Computed values

Hg2GeSiAs4 (I-4) by r²SCAN+rVV10+SOC -> atomic volume 24 Å3/atom
CdBe7S5Se3 (P3m1), +1.5% biaxial strain in the (0001) plane by DFT (r2SCAN) -> atomic volume 17 Å3/atom
Cr3FeCo4 (P2_1/m) by MEAM (force field) -> atomic volume 11 Å3/atom
Cu2SbF8 (C2/m) by r²SCAN+U -> atomic volume 13 Å3/atom
Mg2Sc2Co (I4/mmm) by DFT-LDA -> atomic volume 19 Å3/atom
Be2Sn2P3Sb (C2) by hybrid DFT (HSE06) -> atomic volume 21 Å3/atom
Sc2In3 (P4/m) by PET-OMAD-S (machine-learned potential) -> atomic volume 22 Å3/atom
Ti2Fe2RhIrGa2 (P-4m2) by DFT (r2SCAN) -> atomic volume 13 Å3/atom
Cs2La2SSe3 (P3m1), +1.5% biaxial strain in the (0001) plane by rMS-RPBEl -> atomic volume 38 Å3/atom
FeB (P-6m2) by SCAN -> atomic volume 8 Å3/atom [experimental value: FeB (Pnma): volume = 8.23 Å³/atom (300 K, diffraction)]
Ca8Mg2In (Imm2) by DFT (r2SCAN) -> atomic volume 36 Å3/atom
TbCrTeO6 (P-31c) by r²SCAN+U -> atomic volume 12 Å3/atom
Ba3Ga2SnGe (Imm2) by DFT (r2SCAN) -> atomic volume 33 Å3/atom
Rb2PdVS4 (Fddd) by r²SCAN+rVV10 -> atomic volume 26 Å3/atom
Hf2NiPdSn2 (Pm) by DFT (r2SCAN) -> atomic volume 20 Å3/atom
LaAu2Ge2 (I4/mmm) by vdW-DF3-opt2 -> atomic volume 21 Å3/atom
KSrN4 (C2/m) by r²SCAN+rVV10 -> atomic volume 16 Å3/atom
Li2Mo3Te4 (P-1) by r²SCAN+rVV10 -> atomic volume 22 Å3/atom
ilmenite CdTiO3 (R-3), at 8 GPa by DFT (PBEsol) -> atomic volume 11 Å3/atom [experimental value: CdTiO3 (R-3) at ambient pressure: volume = 11.85 Å³/atom (diffraction)]
Hg5ZnSe5Te (P3), +1% biaxial strain in the (0001) plane by DFT (PBEsol) -> atomic volume 29 Å3/atom
C6H14Cl4CoAs2 (P2_1/c) by HSE06+D3 -> atomic volume 12 Å3/atom
CsBe4P3 (P4/mmm) by PET-OMat-S (machine-learned potential) -> atomic volume 17 Å3/atom
LiFeSi2O6 pyroxene (C2/c) by r²SCAN+U -> atomic volume 10 Å3/atom [experimental value: volume = 10.39 Å³/atom (diffraction)]
Nb6RhGa (Pm-3) by DFT (r2SCAN) -> atomic volume 17 Å3/atom
PtAg3 (Pm-3m) by DFT-LDA -> atomic volume 16 Å3/atom
Tl2Ba3PuO9 (P-3m1) by DFT (r2SCAN) -> atomic volume 16 Å3/atom
ordered Rb0.5Li0.5I (Immm) by PET-OMat-S (machine-learned potential) -> atomic volume 41 Å3/atom
VSn (I4/mmm) by PET-MAD-S 1.6 (machine-learned potential) -> atomic volume 19 Å3/atom
wurtsalt ZnZrN2 (P3m1) by DFT (r2SCAN) -> atomic volume 12 Å3/atom
MoTi3NiSi7 (Pmm2) by DFT (PBEsol) -> atomic volume 15 Å3/atom
Zr3ZnAl2 (P4/mmm) by hybrid DFT (HSE06) -> atomic volume 19 Å3/atom
Rb2Na2AuBr2Cl (P2/m) by DFT (PBEsol) -> atomic volume 33 Å3/atom